SrRu₂Sn₂ (I4/mmm, #139) / PBEsol+DMFT / electronic heat capacity coefficient γ: 5.230 mJ/(mol K²)
VCrIr6 (P4/mmm) / PBEsol+DMFT / electronic heat capacity coefficient γ: 39.520 mJ/(mol K²)
TiZn2Ge (P4/mmm), on the lattice of HfZn2Ge / PBEsol+DMFT / electronic heat capacity coefficient γ: 4.436 mJ/(mol K²)
hexagonal C40 TiSi₂ / PBEsol+DMFT / electronic heat capacity coefficient γ: 3.240 mJ/(mol K²); vs experiment: TiSi2 (Fddd): Sommerfeld coefficient 3.36 mJ/(mol K²) (from 1.6 to 22 K, from the heat capacity, on a single crystal)
Ni₂AgS₄ (P2/m, #10), at 6 GPa / PBEsol+DMFT / electronic heat capacity coefficient γ: 5.747 mJ/(mol K²)
VNi₂Si₂ (I4/mmm, #139) / PBEsol+DMFT / electronic heat capacity coefficient γ: 13.290 mJ/(mol K²)
LaCr₂Si₂C (P4/mmm, #123) / PBEsol+DMFT / electronic heat capacity coefficient γ: 18.036 mJ/(mol K²)
Ti₃Mo₃Ge₂Si (P6̄2m, #189), ε_[0001] = -2%, uniaxial / PBEsol+DMFT / electronic heat capacity coefficient γ: 19.188 mJ/(mol K²)
Mg₂RuAl (P6₃/mmc, #194) / PBEsol+DMFT / electronic heat capacity coefficient γ: 3.964 mJ/(mol K²)
D022 VAl₃, (110)-plane biaxial strain: +1% / PBEsol+DMFT / electronic heat capacity coefficient γ: 3.144 mJ/(mol K²)
CoNi₃ (100) (Imm2, #44), slab thickness = 3.7 Å / PBEsol+DMFT / electronic heat capacity coefficient γ: 115.32 mJ/(mol K²)
MgTiIrZn (F4̄3m, #216) / PBEsol+DMFT / electronic heat capacity coefficient γ: 8.096 mJ/(mol K²)
BaCo₂Ga₅ (Immm, #71) / PBEsol+DMFT / electronic heat capacity coefficient γ: 12.104 mJ/(mol K²)
Cu3Au-type VIr₃ / PBEsol+DMFT / electronic heat capacity coefficient γ: 5.372 mJ/(mol K²)
MnAl₃ (P4₂/mnm, #136), (001)-plane biaxial strain: +1.6% / PBEsol+DMFT / electronic heat capacity coefficient γ: 16.248 mJ/(mol K²)
NiWSe4 (P2/c) / PBEsol+DMFT / electronic heat capacity coefficient γ: 12.318 mJ/(mol K²)
Co₃Cu₂ (R3̄m, #166) / PBEsol+DMFT / electronic heat capacity coefficient γ: 47.640 mJ/(mol K²)
VGa3 (I4/mmm) / PBEsol+DMFT / electronic heat capacity coefficient γ: 3.624 mJ/(mol K²)
Zr4RuAlC2 (P-6m2) / PBEsol+DMFT / electronic heat capacity coefficient γ: 12.176 mJ/(mol K²)
Ba₃RuO₅ (Immm, #71) / PBEsol+DMFT / electronic heat capacity coefficient γ: 63.414 mJ/(mol K²)
Cr₂Hf₂C₃ (C2/m, #12) / PBEsol+DMFT / electronic heat capacity coefficient γ: 13.125 mJ/(mol K²)
NiAgIr₆ (P4/mmm, #123), using the PtAgIr₆ cell parameters / PBEsol+DMFT / electronic heat capacity coefficient γ: 42.584 mJ/(mol K²)
LaY₂Fe₉ (R3̄m, #166) / PBEsol+DMFT / electronic heat capacity coefficient γ: 250.3 mJ/(mol K²)
NiMoSb₂ (P6₃/mmc, #194) / PBEsol+DMFT / electronic heat capacity coefficient γ: 4.808 mJ/(mol K²)